Simulation summary

Q: What does DFT (LDA) give for ordered Sc$_{0.5}$In$_{0.5}$N (C2/m)?
A: The ΔE$_{f}$ is -1.18 eV/atom.

Q: What does DFT-HSE06 give for K$_{2}$AgCuF$_{6}$ (P4/mbm)?
A: The computed minimum direct band gap is 0.90 eV.

Task: estimate the DFT-r2SCAN result for LaRh3Ge (P4mm).
Answer: volume 18.4 Å³ per atom

Task: estimate the DFT-r2SCAN result for TlTiTaSe$_{4}$ (P3m1).
Answer: theoretical density 7.68 g cm⁻³, atomisation energy per atom 4.54 eV/atom and density of states at the Fermi level 0.41 per eV per atom

Task: estimate the DD-r2SCANH with spin-orbit coupling result for 2H-WS$_{2}$ (P6$_{3}$/mmc).
Answer: difference between the lowest direct and fundamental band gaps (E$_{dir}$ − E$_{g}$) in DD-r2SCANH 0.56 eV

Task: estimate the DFT-r2SCAN result for KBH$_{4}$ (R3m) (no spin).
Answer: modulus of rigidity (G) 3.5 GPa and E-modulus 9.6 GPa

Task: estimate the r2SCAN+rVV10 result for Li$_{2}$RuVO$_{6}$ (R3).
Answer: ΔE$_{f}$ -1.99 eV/atom

Q: What does r2SCAN+rVV10 give for AgSnBSe$_{4}$ (I-4)?
A: The minimum optical phonon frequency at q = 0 is 47 cm-1 and the highest optical phonon frequency for q → 0 including the nonanalytic term is 592 cm-1.

Experiment gives SrLaAlO4 (tetragonal, I4/mmm) a density of 5.93 g/cm³.
Q: What does DFT-r2SCAN give for SrLaAlO$_{4}$ (I4mm)?
A: The theoretical density is 5.94 g cm⁻³, the energy above the lowest-energy combination of other phases is -10 meV per atom and the atomisation energy per atom is 6.40 eV/atom.

Q: What does DFT-HSE06 give for Na2O (Fm-3m) (-3% uniaxial strain along [001])?
A: The computed electronic band gap is 3.46 eV.

Task: estimate the PBE+D3(BJ) result for CdSe$_{5}$ (Pmn2$_{1}$).
Answer: orientationally averaged effective hole mass (harmonic average) 0.762 mₑ

Q: What does GFN1-xTB (tight binding) give for zinc-blende AlP (-1.2% biaxial strain in the (001) plane)?
A: The volume is 21.2 Å³ per atom.

Q: What does rev-vdW-DF2 give for KAsS$_{2}$ (C2/c)?
A: The total magnetic moment per atom is 0.00 μB per atom.

Q: What does PBEsol with the coupling to phonons give for Na$_{2}$AgSn (F-43m)?
A: The linear specific heat coefficient is 5.08 mJ/(mol K²).

Task: estimate the DFT-r2SCAN result for an aluminum substitutional on boron ($\mathrm{Al_{B}}$) in hexagonal MgB$_{2}$ (1 in 16) (remark: doubtful: it includes the strain energy of another functional's geometry).
Answer: ΔE$_{sub}$ 2.80 eV

In the lab, Cs2S2O6 (P63mc) shows a volume of 20.19 Å³/atom (diffraction).
Task: estimate the DFT-r2SCAN result for Cs$_{2}$S$_{2}$O$_{6}$ (P6$_{3}$mc).
Answer: volume 20.4 Å³ per atom